DFT results

r2SCAN+U shifted to the HSE06 gap gives Ra3Fe2CmO9 [P-3m1] an ordinary index no at 589 nm (E ⊥ c) of 3.28 and a refractive index nc at 589 nm of 3.95.
vdW-DF-C09 predicts that CuMoF6 [R-3] (remark: doubtful: it includes the strain energy of another functional's geometry) has an E_f of -2.2 eV per atom.
r2SCAN meta-GGA gives RuRhAl2 [Fm-3m] a minimum Rh–Al interatomic distance of 2.58 Å and a minimum Ru–Al interatomic distance of 2.58 Å.
r2SCAN meta-GGA gives Ba2MgSn [Fm-3m] an avg. Bader vol. (Ba) of 32.3 Å^3, an avg. Bader vol. (Mg) of 36.1 Å^3 and an avg. Bader vol. (Sn) of 55.3 Å^3.
r2SCAN meta-GGA predicts that Cs3Y2(NH2)9 [R-3c] has a mh* (ab plane) of 7.0 m_e and a hole effective mass along the c axis of 3.7 m_e.
r2SCAN meta-GGA gives LaYNi4 [F-43m] a reflectance at 450 nm of 57 %, a reflectance at 550 nm of 60 %, a reflectance at 633 nm of 55 % and a reflectance at 650 nm of 54 %.
r2SCAN meta-GGA predicts that Ba2Cu5Zn12 [R-3m] has a reflectance at 450 nm of 68 %, a reflectance at 550 nm of 70 %, a reflectance at 633 nm of 68 % and a reflectance at 650 nm of 68 %.
r2SCAN+U gives Mn2NbO3(PO4) [Cm] an energy offset ΔE to the next same-spin valence band of 0.07 eV.
r2SCAN+rVV10 gives Pnma SrRuO3(010) on Pm-3m ZrIr3(100) a work of separation of 4.43 J/m², a shortest distance across the interface of 1.96 Å and a ΔΦ (SrRuO3 relative to ZrIr3) of 0.07 eV.
r2SCAN meta-GGA gives LaYAu [P4/nmm] an unscreened Drude ħω_p of 3.60 eV, a minimum unscreened ħω_p over polarizations of 3.24 eV, a lowest plasmon excitation energy of 11.43 eV, a −ε1/ε2 at 633 nm of 0.18, a fraction of incident sunlight absorbed by an opaque specimen of 45 % and a luminous transmittance T_lum for a 10 nm thin film of 27 %.
rMS-RPBEl predicts that P2O2Te [I4/mmm] has an E_f of 0.0 eV per atom.
In the lab, LaNiO3 (R-3c) shows a volume of 11.25 Å³/atom (diffraction). r2SCAN meta-GGA gives LaNiO3 [Imma] a cell volume per atom of 11 Å³/atom.